Calculated properties

Calculations on Pd9Sc2Ca (#123) with r2SCAN yield a nearest neighbours (Sc–Pd) of 2.77 Å, a nearest neighbours (Pd–Pd) of 2.79 Å and a nearest neighbours (Ca–Pd) of 2.84 Å. With r²SCAN+SOC, we obtain for holes in Al8C3N4 (#166) (remark: The undoped crystal's own electrons and holes change the coefficient by 10 μV/K or more up to 10²¹ per cm³ at 300 K, up to 10²¹ at 600 K and up to 10²¹ at 900 K, and the second set's often at heavier doping and lower temperature too. Those values, of which some even have their sign reversed, hang on the overlap, and on giving electrons and holes the same relaxation time. r2SCAN can close a real gap. HSE06 gives these bands no gap) a Seebeck coefficient at 300 K (doping 1e+18 per cm³) of 0 μV/K, a Seebeck coefficient at 300 K (doping 1e+19 per cm³) of 0 μV/K, a Seebeck coefficient at 300 K (doping 1e+20 per cm³) of 0 μV/K and a Seebeck coefficient at 300 K (doping 1e+21 per cm³) of -1 μV/K. Calculations on BiSnLa (#63) with r²SCAN+rVV10 yield a formation energy of -0.80 eV/atom. With r2SCAN, we obtain for Pd3NiY2Ge4 (#115) a states at the Fermi level of 0.55 per eV per atom. Calculations on K4PtO4 (I4/m) with r2SCAN yield a sizes of spin moments (with spin-orbit coupling, Pt) of 0.58 μB, a sizes of spin moments (with spin-orbit coupling, O) of 0.22 μB and a net spin moment (with spin-orbit coupling) of 1.75 μB per formula unit. With r2SCAN, we obtain for K3Cu3Nb2O2Te6 (I213) a density of 4.41 g/cm³, an energy above competing phases of 65 meV/atom and a cohesive energy of 3.92 eV/atom. Calculations on B3N2As (#119) (at 2.5 GPa) with GFN1-xTB (tight binding) yield a calculated smallest direct gap of 3.417 eV. Calculations on RhSr2 (#225) with r2SCAN (remark: has imaginary modes; without LO-TO splitting) yield a highest zone-center phonon of 123 cm-1. Calculations on Zn2YLaAs2O2 (#99) with r2SCAN yield a quadrupole coupling size (O) of 0.741 MHz and a highest NQR line (O) of 0.221 MHz. With r2SCAN, we obtain for OII-hafnium dioxide a highest phonon frequency of 708 cm-1, a mean phonon frequency of 376 cm-1, a Debye temperature of the mean phonon frequency of 722 K, a widest phonon gap of 0 cm-1, a zero point energy of 70.0 meV/atom and an isochoric specific heat at 298 K of 0.264 J/(g K). In experiments on HfO2 (P21/c), the Debye temperature is 484 K (polycrystal, from elastic constants, from sonic-resonance elastic moduli). Calculations on SnPb4Se2Te3 (#44) (+1.5% (010) biaxial strain) with r2SCAN yield an electron effective mass of 0.16 m_e. With LAK, we obtain for Mn2O3 (Ia-3) a magnetic moment of 1.60 μB/atom.